Simulation summary

Crystal	Space group	System	Functional	Remark	Result	observed
GdO₈RbTe₂	C2/c, no. 15	-	r2SCAN meta-GGA	-	electron effective mass 0.54 m_0	-
ScPdSn intermetallic	F4̄3m, no. 216	-	rev-vdW-DF2	-	bulk modulus B 99 GPa	-
Ge₂O₇Tl₆	P3̄, no. 147	-	r²SCAN shifted to the HSE06 gap	-	static index of refraction (electronic only) 2.10; high-frequency dielectric constant 4.41; refractive index at 589 nm 2.23; long-wavelength Δn 0.019; birefringence at 589 nm 0.025; absorption threshold for vertical transitions at α = 1 μm⁻¹ 3.17 eV	-
As₃C₃Cr₄Ta₂	C2/c, no. 15	-	r2SCAN meta-GGA	-	tantalum electric field gradient (Vzz) -2.99 ×10²¹ V/m²; asymmetry parameter of the electric field gradient at Ta 0.29; abs(CQ) for Ta 229 MHz; highest-frequency Ta NQR line 48.7 MHz	-
Y₂Ni₄ZnGa₃ intermetallic	P4̄m2, no. 115	-	r2SCAN meta-GGA	-	density of states at the Fermi level 0.62 per eV per atom	-
fcc Co(110) on top of La₂SiO₅(100)	-	-	r²SCAN+rVV10	-	minimum distance across the interface d_min 2.01 Å; dipole-induced potential shift at the interface 2.59 eV	-
AgIn₅Se₈ (silver indium selenide)	P4̄2m, no. 111	-	r²SCAN with independent particles and HSE06's gap, where absorption reaches 1 per μm	by direct transitions alone, 0.13 eV above the indirect gap	absorption onset (α = 1 μm⁻¹) 1.31 eV	-
AgMg₂AlS₄ (silver magnesium aluminum sulfide)	I4̄2m, no. 121	600 K	r2SCAN meta-GGA	-	lattice thermal conductivity along the a axis within a single 100 nm grain 1.3 W/mK; lattice thermal conductivity along the b axis within a single 100 nm grain 1.3 W/mK; phonon thermal conductivity in the c direction inside one 100 nm grain 1.4 W/mK	-
Ca2MnAs2	Cmc21	-	r2SCAN meta-GGA	-	energy above the hull (EAH) 0.0 meV per atom; cohesive energy (E_coh) 3.80 eV per atom; density ρ 3.87 g/cc	-
AuPd₃Sb₆Te₂	R3̄, no. 148	-	r2SCAN meta-GGA	-	imaginary part of the dielectric constant due to interband transitions at 0.5 eV 50; imaginary part of the dielectric constant due to interband transitions at 0.75 eV 39; imaginary part of the dielectric constant due to interband transitions at 1 eV 42; imaginary part of the dielectric constant due to interband transitions at 1.25 eV 37; imaginary part of the dielectric constant due to interband transitions at 1.5 eV 30; imaginary part of the dielectric constant due to interband transitions at 2 eV 30	-
CaMg2Sb2	P-3m1	holes	HSE06+SOC	-	thermopower at 900 K for a doping level of 1e+18 cm⁻³ 544 μV/K; thermopower at 900 K for a doping level of 1e+19 cm⁻³ 355 μV/K; thermopower at 900 K for a doping level of 1e+20 cm⁻³ 181 μV/K	-
H₂O₇Ti₃	C2/m, no. 12	-	r²SCAN+rVV10	-	O–H nearest-neighbor distance 0.96 Å; Ti–O nearest-neighbor distance 1.74 Å	-
(100)-oriented CaO₃Si surface	P2₁/c, no. 14	-	r2SCAN meta-GGA	-	surface electron affinity at the semilocal level 1.14 eV; depth of the valence band maximum below the vacuum level in semilocal DFT 6.85 eV	-
Cu₆CoNi intermetallic	P6̄m2, no. 187	-	EAM (force field)	-	V/N 12 Å^3/atom	-
MoS2	P63mc	-	rVV10	without LO-TO splitting	highest Γ-point phonon frequency 383 cm^-1	MoS2 (P63/mmc): highest zone-centre phonon 470 cm⁻¹ (300 K, infrared reflectivity)
AgAl₃P₂Se₂	P4̄m2, no. 115	-	DFT-LDA	doubtful	harmonic average of the effective mass of holes over crystal directions 0.452 m_0	-
Br₄ClGa₂I	P1, no. 1	-	PET-OMat-S+D3(BJ) (machine-learned potential)	-	lowest zone-center optical phonon frequency (negative if imaginary) 54.40 cm^-1	-
PbSn₃O₈ (lead tin oxide)	C222, no. 21	(111)-oriented surface	r²SCAN+rVV10	-	surface energy γ 1.1 J/m^2	-
B₂Ba₂Fe₂MgO₁₈P₄	P1, no. 1	-	r²SCAN+U	-	m*_DOS (electrons) 4.2 m_0; effective density of states for electrons at T = 300 K 2.2e+20 per cm³; energy separation to the next conduction band of the same spin 0.11 eV; separation between the spin-up and spin-down conduction band minima 0.30 eV; density of states effective mass of holes 13 m_0; Nv at 300 K 1.2e+21 per cm³	-
Cs2SiS3	C2/m	-	r²SCAN+rVV10	-	elastic constant C46 0.4 GPa	-
Bi₄Ge₃O₁₂(100) on top of Li₂ZrF₆(101̄0)	-	-	r²SCAN+rVV10	-	separation work 0.43 J/m^2; minimum distance across the interface d_min 1.85 Å; dipole-induced potential shift at the interface 0.00 eV	-
BeMnF₆ (beryllium manganese fluoride)	Imm2, no. 44	-	r²SCAN+U	-	first-step weight loss due to F₂ release 10.7 %	-
Ti₂V₄O₉ (titanium vanadium oxide)	P3̄c1, no. 165	-	r²SCAN+U and HSE06	-	strongest IR peak position 439 cm^-1; IR intensity of the most intense mode 8809 km/mol; total infrared absorption intensity 22354 km/mol; maximum polar LO phonon wavenumber 726 cm^-1	-
S₃SiTl₂	P1̄, no. 2	300 K	r²SCAN+rVV10	-	size of cubic forces relative to harmonic forces in per cent for classical thermal motion 19; Γ_4ph as a percentage of Γ_total for heat-carrying phonons 20; Wigner coherence term as a percentage of total κL 26	-
NbWMoS₆ (niobium tungsten molybdenum sulfide)	P3m1, no. 156	ε = +3% along [112̄0], all other strain components zero	HSE06+D3(BJ)	-	computed VBM–CBM gap 0.0 eV	-
MnAlCl₅ (manganese aluminum chloride)	C2/c, no. 15	-	r²SCAN+SOC	-	MAE density 0.0067 MJ/m³; magnetic anisotropy energy (MAE) 0.0076 meV per magnetic atom	-
amorphous Hf82W18 oxide	-	-	r²SCAN+rVV10	a learned potential made the glass	density ρ 8.343 g/cc; modulus of elasticity 108.169 GPa; avg. CN of cations 6.105; mean bond length 2.060 Å; E_form -3.369 eV per atom	-
Co₂UN₂ (cobalt uranium nitride)	I4₁/amd, no. 141	-	r2SCAN meta-GGA	-	density ρ 10.39 g/cc; decomposition energy (negative if stable) 444 meV per atom; cohesive energy (E_coh) 5.39 eV per atom; N(EF) 0.50 per eV per atom	-
YCuAl intermetallic	P6̄2m, no. 189	-	r2SCAN meta-GGA	-	free-carrier plasma frequency 3.73 eV; square root of the mean-square Fermi velocity 4.05 ×10⁵ m/s; ρλ 15.4 ×10⁻¹⁶ Ω m²; lowest free-carrier plasma energy 3.42 eV; largest principal value of ωp 4.27 eV; ρ × λ (best axis) 11.8 ×10⁻¹⁶ Ω m²	-
V₂O₅ (vanadium oxide)	Pnma, no. 62	Cr atom occupying a vanadium lattice site, 4c (0.37, 0.25, 0.02)	r²SCAN+rVV10 with HSE06 band edges	further charges may be stable	N_unpaired (q = +1) 0.00; N_unpaired (q = 0) 1	-
Ti₅Se₄(100) on top of VFeSb(110)	-	-	r²SCAN+rVV10	this method failed a lab check: work of separation	separation work 1.88 J/m^2	-
Ni2Sn	P63/mmc	(10-12) surface, no spin	r2SCAN meta-GGA	-	surface energy γ 1.2 J/m^2	-